Calculations on ordered Hg0.5Cd0.5Te0.5S0.5 [I2_12_12_1] with r2SCAN yield a r2SCAN-calculated ε_inf of 9.20.
With r2SCAN, we obtain for chalcopyrite AgGaS2 [I-42d] a r2SCAN-calculated ε_inf of 6.22. In experiments on it, the electronic permittivity is 5.7 (optical reflectivity).
With r2SCAN, we obtain for HgLiKTe2 [I-4m2] a r2SCAN-calculated ε_inf of 6.93.
Calculations on PbNaRbO3 [P2_1/m] with r2SCAN yield a r2SCAN-calculated ε_inf of 3.76.